Calculations on PtFe15 (space group Pm-3m) (+0.5% uniaxial strain along [001]) with GGA-PBEsol yield a crystallographic density Dx of 9.456 g/cc, a mean nearest-neighbour distance of 2.423 Å, a minimum distance from Pt to its nearest neighbors of 2.509 Å, a maximum first-shell Pt–neighbour separation r_max of 2.843 Å and an average Poisson strain of -0.172 %.
Calculations on the 193Ir Mössbauer spectrum of Ba2IrPdN (space group P4/mmm) with r2SCAN+rVV10 yield a δIS (Ir, rel. to Ir metal) of 2.08 mm/s.
With r²SCAN, we obtain for Ti₄PN₃ (space group P6₃/mmc) a maximum ρλ over the transport axes of 22.1 ×10⁻¹⁶ Ω m².
Calculations on Y₂Pt₂Sn (space group P4/mbm) with MACE-MPA-0 (machine-learned potential) (remark: without LO-TO splitting) yield a highest optical phonon frequency at Γ of 180 cm-1.
With r²SCAN, we obtain for Sr₂IrInC (space group P4/mmm) an unscreened Drude plasma frequency ħω_p of 4.50 eV, a minimum unscreened plasma energy over polarizations of 4.24 eV, a lowest plasmon frequency of 13.20 eV, a plasmonic FOM (−Re ε/Im ε) at 633 nm of 0.72, a solar absorptance of an opaque sample of 40 % and a luminous transmittance of a 10 nm thick film of 41 %.
Calculations on Ti3Sn (space group Pmmn) with r²SCAN yield a zz component of the Sn electric-field-gradient tensor in its principal axis system of 3.15 ×10²¹ V/m² and a Sn-site field-gradient asymmetry parameter of 0.88.
With r2SCAN+rVV10, we obtain for Cu₉Sn₂Rh (space group Immm) a formation enthalpy of 0.03 eV per atom.
Calculations on Y3AgGa2 (space group P4/mmm) with r²SCAN yield an Y 4d contribution to N(EF) in states per eV per Y atom of 0.89, an Ag 4d contribution to N(EF) in states per eV per Ag atom of 0.10, a Ga 4s contribution to N(EF) in states per eV per Ga atom of 0.039 and a Ga 4p contribution to N(EF) in states per eV per Ga atom of 0.34.
Calculations on AgMnSe2 (space group P-3m1) with r²SCAN yield a 4d-projected electron count per Ag site in the occupied bands of 9.8, an occupied Ag 4d band centre relative to EF of -3.96 eV, a 3d-projected electron count per Mn site in the occupied bands of 5.3, an occupied Mn 3d band centre relative to EF of -3.45 eV, a 4p-projected electron count per Se site in the occupied bands of 4.8 and an occupied Se 4p band centre relative to EF of -3.27 eV.
Calculations on Ag₃CoF₆ (space group P2₁/c) with r2SCAN+U yield an elastic stiffness constant C44 of 13.2 GPa, an elastic stiffness constant C55 of 13.5 GPa, an elastic stiffness constant C66 of 10.2 GPa, an elastic stiffness constant C15 of 7.9 GPa, an elastic stiffness constant C25 of 3.9 GPa and an elastic stiffness constant C35 of 16.0 GPa.
Calculations on amorphous Ge31Si20S40.2Se8.8 with a learned potential yield a dens. of 2.794 g/cc, a number of atoms per unit volume of 35.076 atoms/nm³ and an average coordination number of 2.989.
Calculations on Mg on Ti's site next to Y on Ti's site in anatase TiO2 (space group I41/amd) with HSE (remark: the host may rearrange around Mg_Ti–Y_Ti(+1); a lower state of Mg_Ti–Y_Ti(+1) may be missing; the host may rearrange around Y_Ti(+1)) yield an Eb ((Mg_Ti-Y_Ti)⁺ formed from Mg_Ti⁰ + Y_Ti⁺, positive if bound) of 0.92 eV.
Calculations on ZrTiSb2 (space group P21) with r²SCAN yield a total DOS at the Fermi energy calculated with SOC of 0.49 per eV per atom.
Calculations on NaCu₂LaP₂ (space group P3̄m1) with r²SCAN yield a crystallographic density Dx of 5.115 g/cc, a mean nearest-neighbour distance of 2.575 Å, a unit-cell parameter a of 4.057 Å, a unit cell dimension c of 7.993 Å and a ⟨d⟩ from the Cu site to its 7 NNs of 2.748 Å.
Calculations on Ba₂SrAu (space group R3m) with r²SCAN yield a calculated band gap in the presence of spin-orbit coupling of 0.00 eV.
With r2SCAN with HSE06 band edges, we obtain for AlGaN₂(0001̄) contacted by Nb₆C₅ (remark: this method failed its lab check) a φBn of 1.73 eV and a φBp of 2.46 eV.
With r²SCAN, we obtain for Gd₂VO₄(PO₄) (space group I4̄m2) a 3p-projected electron count per P site in the occupied bands of 1.0, an occupied P 3p band center relative to the valence band maximum of -4.77 eV, a 2p-projected electron count per O site in the occupied bands of 4.9 and an occupied O 2p band center relative to the valence band maximum of -2.28 eV.
Calculations on Y₂MgIr₃Ga₄ (space group P4̄m2) with r²SCAN yield a Bader partial charge averaged over Y sites of 1.80 e, a Bader partial charge averaged over Mg sites of 1.56 e, a Bader partial charge averaged over Ir sites of -1.76 e and a Bader partial charge averaged over Ga sites of 0.03 e.
Calculations on La₂MgPt₂ (space group P4/mbm) with r²SCAN yield a wavelength of the dip in reflectivity of 540 nm and a minimum reflectance of the dip of 40 %.
With r2SCAN+rVV10, we obtain for BaCa₃Te₄ (space group P6₃/mmc) (at 600 K) a phononic part of the thermal conductivity of 1.7 W/m-K, an isotopically pure κph of 1.7 W/m-K, a lattice thermal conductivity κL for 100 nm grains of 1.4 W/m-K, a lattice thermal diffusivity (D_lat) of 1.4 mm²/s, a constant-volume heat capacity of 1.19 MJ/(m³ K) and a heat-capacity-weighted anharmonic linewidth (% of frequency) of 3.5.
Calculations on Sr₂InAl (space group Amm2) with r²SCAN yield a Re(ε) at 633 nm of -2.7 and an imaginary permittivity ε″ at 633 nm of 12.
Calculations on MgZrPd₂Ag₂In₂ (space group P4̄m2) with r²SCAN yield a Bader partial charge averaged over Mg sites of 1.60 e, a Bader partial charge averaged over Zr sites of 1.63 e, a Bader partial charge averaged over Pd sites of -1.12 e, a Bader partial charge averaged over Ag sites of -0.68 e and a Bader partial charge averaged over In sites of 0.18 e.
With PBEsol ΔSCF, scaled to measurement, we obtain for Sr₃Al₂Hf₂SiO₁₂ (space group I4₁/acd) (site: Sr2) an estimated position of the lowest-energy 4f–5d absorption of trivalent cerium of 2.85 eV.
With r2SCAN+rVV10, we obtain for CaLa₂GaN (space group P4/mmm) an atomic volume of 24.7 Å³ per atom.
Calculations on DyNiSn (space group P-62m) with r²SCAN yield a total DOS at the Fermi energy calculated with SOC of 0.35 per eV per atom.
Calculations on Sr6Sb3As (space group P21/c) with r2SCAN+rVV10 yield a zz component of the As electric-field-gradient tensor in its principal axis system of 4.90 ×10²¹ V/m², an As-site field-gradient asymmetry parameter of 0.80, an unsigned quadrupole coupling constant (QCC) of As of 36.9 MHz and a maximum arsenic nuclear quadrupole resonance (NQR) frequency of 20.3 MHz.
Calculations on Hg2CdSe2S (space group Cmc21) with HSE06 + spin-orbit coupling yield a conduction-band effective mass along the lightest axis of 0.065 m₀, a largest principal electron effective mass of 0.067 m₀, an electron DOS effective mass of 0.060 m₀, an effective density of states in the conduction band at 300 K of 3.7e+17 per cm³, an effective mass (holes) of 0.94 m₀ and a smallest principal hole effective mass of 0.80 m₀.
With r²SCAN, we obtain for Mn₂RuSi (space group F4̄3m) an elastic stiffness constant C11 of 173 GPa, an elastic stiffness constant C12 of 138 GPa and an elastic stiffness constant C44 of 122 GPa.
With r2SCAN + spin-orbit coupling, we obtain for holes in Y₂CuInS₄ (space group Cmcm) (remark: The undoped crystal's own electrons and holes change the coefficient by 10 μV/K or more up to 10¹⁸ per cm³ at 900 K, and the second set's often at heavier doping and lower temperature too. Those values hang on the gap, and on giving electrons and holes the same relaxation time. r2SCAN usually makes a gap too narrow. HSE06 gives these bands a gap of 1.35 eV) a maximum S²σ/τ at 300 K of 4.2 ×10¹⁰ W/(m K² s), a maximum S²σ/τ at 600 K of 11 ×10¹⁰ W/(m K² s) and a maximum S²σ/τ at 900 K of 20 ×10¹⁰ W/(m K² s).
Calculations on Ba3Mn2ScO9 (space group P-3m1) with HSE yield a calculated bandgap of 0.00 eV.
With r²SCAN, we obtain for Wadsley–Roth Nb₉VO₂₅ an average electronic dielectric constant of 5.30.
Calculations on C₁₀H₁₄MgN₄O₈ (space group P1̄) with r2SCAN+rVV10 yield an energy spacing of the two uppermost valence bands of 0.00 eV.